Computed values

- SnHfSi$_2$O$_8$ in P2/m, #10, using the SnGeSi$_2$O$_8$ cell parameters: HSE06+BSE lowest direct exciton binding energy 0.616 eV, 589 nm refractive index with excitonic contributions included 1.916
- sulfurous anhydride (SO$_2$) in Aea2, #41: G0W0+BSE lowest direct exciton binding energy 4.114 eV, energy of the lowest optically active exciton 3.528 eV, 589 nm refractive index with excitonic contributions included 1.516; vs expt.: SO2 (Aea2): refractive index = 1.48 (film, at 670 nm, 85 K, two-angle laser interferometry)
- CBr$_3$F$_3$Ge in C2/m, #12: HSE06+BSE lowest direct exciton binding energy 2.222 eV, energy of the lowest optically active exciton 3.181 eV, 589 nm refractive index with excitonic contributions included 1.752
- MnAl$_2$TiO$_6$ in R3, #146: HSE06+BSE (remark: not the ground state) lowest direct exciton binding energy 0.704 eV, energy of the lowest optically active exciton 2.770 eV, 589 nm refractive index with excitonic contributions included 2.263
- GeSiN2O in Cm, +1.5% biaxial strain in the (001) plane, other dimensions held: HSE06+BSE lowest direct exciton binding energy 0.494 eV, energy of the lowest optically active exciton 4.689 eV, 589 nm refractive index with excitonic contributions included 1.998
- Br$_3$F in Cmc2$_1$, #36: HSE06+BSE lowest direct exciton binding energy 1.774 eV, energy of the lowest optically active exciton 1.859 eV
- palmierite-type Ba$_3$Nb$_2$O$_8$, +1% equibiaxial strain in (0001): HSE06+BSE lowest direct exciton binding energy 1.214 eV, energy of the lowest optically active exciton 5.074 eV, 589 nm refractive index with excitonic contributions included 1.986
- xenon (Xe) in Im$\bar{3}$m, #229: G0W0+BSE lowest direct exciton binding energy 1.615 eV, energy of the lowest optically active exciton 7.838 eV, 589 nm refractive index with excitonic contributions included 1.485; vs expt.: Xe (fcc, Fm-3m): exciton binding energy = 1.02 eV (Wannier series Rydberg from n>1 states; n=1 exciton deviates, exciton series spectra); Xe (solid, Fm-3m): refractive index = 1.485 (at 589 nm, 80 K)
- rutile-type zirconium(IV) oxide in P4$_2$/mnm, #136: HSE06+BSE lowest direct exciton binding energy 0.487 eV, 589 nm refractive index with excitonic contributions included 2.196; vs expt.: ZrO2 (phase not stated): refractive index = 2.2 (at 633 nm)
- TlPF$_4$ in C2, #5: HSE06+BSE lowest direct exciton binding energy 1.190 eV, energy of the lowest optically active exciton 4.122 eV, 589 nm refractive index with excitonic contributions included 1.838
- SnFBr in P2$_1$/m, #11, 2D sheet, layer number N = 1: HSE06+BSE lowest direct exciton binding energy 1.454 eV, energy of the lowest optically active exciton 2.465 eV
- BaBF$_5$ in Pmn2$_1$, #31, +1.5% equibiaxial strain in (001): HSE06+BSE lowest direct exciton binding energy 2.076 eV, energy of the lowest optically active exciton 7.703 eV, 589 nm refractive index with excitonic contributions included 1.508
- BaPbAl$_4$O$_8$ in Pm, #6: HSE06+BSE lowest direct exciton binding energy 1.098 eV, energy of the lowest optically active exciton 4.771 eV, 589 nm refractive index with excitonic contributions included 1.858
- Ba2LuBiO6 in R-3: HSE06+BSE (remark: doubtful) lowest direct exciton binding energy 0.556 eV, 589 nm refractive index with excitonic contributions included 2.246
- MoCdInF$_6$ in P312, #149: G0W0+BSE lowest direct exciton binding energy 3.199 eV, energy of the lowest optically active exciton 3.108 eV
- BaGe$_2$F$_6$ in Immm, #71: HSE06+BSE lowest direct exciton binding energy 1.048 eV, energy of the lowest optically active exciton 4.024 eV, 589 nm refractive index with excitonic contributions included 1.876
- LiCuSO$_4$ in I$\bar{4}$, #82: HSE06+BSE lowest direct exciton binding energy 1.483 eV, 589 nm refractive index with excitonic contributions included 1.690
- BaLa$_2$SnO$_6$ in R3, #146, uniaxial [0001] strain of -3%: HSE06+BSE (remark: doubtful) lowest direct exciton binding energy 0.498 eV, energy of the lowest optically active exciton 4.613 eV, 589 nm refractive index with excitonic contributions included 2.092
- SrCaNBr in P6$_3$mc, #186, using the SrCaNI cell parameters: G0W0+BSE lowest direct exciton binding energy 0.437 eV
- Na$_4$Cl$_3$Br in Pm$\bar{3}$m, #221: HSE06+BSE lowest direct exciton binding energy 0.800 eV, energy of the lowest optically active exciton 5.407 eV, 589 nm refractive index with excitonic contributions included 1.780
- CaPAsO6 in P312, on the lattice of CaSbAsO6: HSE06+BSE lowest direct exciton binding energy 0.995 eV, energy of the lowest optically active exciton 3.614 eV, 589 nm refractive index with excitonic contributions included 1.951
- TlSbF$_4$ in C2, #5: HSE06+BSE lowest direct exciton binding energy 1.018 eV, energy of the lowest optically active exciton 4.124 eV, 589 nm refractive index with excitonic contributions included 1.990
- Zr$_2$CN$_4$ in P$\bar{3}$m1, #164: G0W0+BSE lowest direct exciton binding energy 0.290 eV, 589 nm refractive index with excitonic contributions included 2.713
- BiAlF6 in R-3, at 16 GPa: HSE06+BSE lowest direct exciton binding energy 1.040 eV, energy of the lowest optically active exciton 5.814 eV, 589 nm refractive index with excitonic contributions included 1.770